With SOGGA11, we obtain for β-MoSi2 (space group P6222) a volume per atom of 14 Å³/atom. Experimentally, MoSi2 (I4/mmm) has a volume of 13.42 Å³/atom (diffraction). With r2SCAN+U+rVV10, we obtain for NiMnCl4 (space group P2/m) an E_above_hull of 12 meV/atom and a volumetric mass density of 3.31 g/cm³. With r2SCAN, we obtain for FeSi-type OsSi (space group P213) an electronic part of the relative permittivity at the r²SCAN level of 20.93. With r2SCAN, we obtain for C38-type MnAlGe a volumetric mass density of 5.76 g/cm³, a decomposition energy ΔEd (compound minus competing phases) of 20 meV/atom, a crystal binding energy relative to isolated atoms of 3.76 eV atom⁻¹ and a DOS(EF) of 0.31 per eV per atom. Experiment gives it a density of 5.65 g/cm³ (tetragonal). Calculations on GaSe (space group P-6m2) with r2SCAN+rVV10 yield a largest phonon frequency in the Brillouin zone of 310 cm⁻¹, an average phonon frequency of 164 cm⁻¹, a Debye temperature from the mean lattice vibrational frequency of 315 K, a largest gap in the phonon spectrum of 42 cm⁻¹, a phonon zero-point energy EZP of 30.5 meV/atom and a mass-specific isochoric heat capacity at 298 K of 0.315 kJ/(kg K). Experiment gives GaSe (hexagonal, P63/mmc) a Debye temperature of 190 K (at 0 K). Calculations on ScSb on Si(110) with r2SCAN with HSE06 band edges (remark: this method failed its lab check) yield an n-type barrier height of 0.42 eV and a p-type barrier height of 0.70 eV. Calculations on CdAs2 (space group Pna21) (absolute temperature 600 K) with r2SCAN+rVV10 yield an intragrain lattice thermal conductivity along a for a grain size of 100 nm of 1.2 W/m·K, a lattice thermal conductivity along the b axis within a single 100 nm grain of 1.1 W/m·K and a single-grain lattice thermal conductivity κl (c axis, 100 nm grain) of 1.2 W/m·K. With rVV10, we obtain for TaMoSSe3 (space group P3m1) a lowest zone-centre optic mode frequency (negative when imaginary) of 20.59 cm⁻¹. With r2SCAN+rVV10, we obtain for Y3Ag3HfSe8 (space group R-3m) a volume per atom of 25 Å³/atom. With r2SCAN+rVV10, we obtain for Sr2CaLaTe4 (space group P2/m) a free-carrier plasma frequency of 2.86 eV, a Fermi-surface rms average of vF of 6.03 ×10⁵ m/s, a figure of merit ρ0λ of 36.4 ×10⁻¹⁶ Ω m², a minimum plasma frequency of 2.68 eV, a maximum Drude plasma frequency of 3.00 eV and a best-axis ρλ of 33.7 ×10⁻¹⁶ Ω m². With PBEsol, we obtain for TaAl2 (space group Cmcm) (remark: doubtful) a ħω_p (directional average) of 4.324 eV and a ρ0λ averaged over transport directions of 17.17 10⁻¹⁶ Ω m². Calculations on CaNiGe3 (space group Cmmm) with r2SCAN yield a ρλ figure of merit along the worst transport axis of 45.1 ×10⁻¹⁶ Ω m². Calculations on PbAg2Se2 (space group P-3m1) with r2SCAN yield a lowest zone-centre optic mode frequency (negative when imaginary) of 41.94 cm⁻¹. Calculations on Li3Mn3O8 (space group R-3m) with r2SCAN yield a largest local moment of 2.37 Bohr magnetons, a magnetic polarization J of 0.70 T, an abs(P(EF)) of 100 % and a magnetic energy difference ΔE = E_other − EFM (lowest-energy other order) of 7.5 meV per magnetic atom. With r2SCAN+rVV10, we obtain for BaSnS3 (space group C2/c) a mean Bader effective charge QB of Ba of 1.55 e, a mean Bader effective charge QB of Sn of 1.68 e and a mean Bader effective charge QB of S of -1.08 e. With r2SCAN, we obtain for LaGaGe (space group P3m1) a volume-specific absorption cross-section σ_abs/V of a small sphere in H₂O (400–700 nm) of 12 μm²/μm³ and a volume-specific absorption cross-section σ_abs/V of a small sphere in H₂O (700–1350 nm) of 5.4 μm²/μm³.